{"formula": "hafnon (HfSiO4)", "case": "temperature: 300", "xc": "Boltzmann equation in r2SCAN", "mean lattice thermal conductivity at 300 K by the Boltzmann equation in r2SCAN [W/(m K)]": 20.30, "lattice thermal conductivity in its worst direction at 300 K by the Boltzmann equation in r2SCAN [W/(m K)]": 19.32, "ratio of the best direction's lattice thermal conductivity to the worst's at 300 K by the Boltzmann equation in r2SCAN": 1.15, "mean width of the phonons, as a share of their frequency, at 300 K by the Boltzmann equation in r2SCAN [%]": 1.00, "share of the lattice thermal conductivity that is tunnelling between modes at 300 K by the Boltzmann equation in r2SCAN [%]": 1.60, "measured": "thermal conductivity = 13.3 W/(m K) (polycrystal, 97.6% dense, 303 K, laser flash and hot disk)"}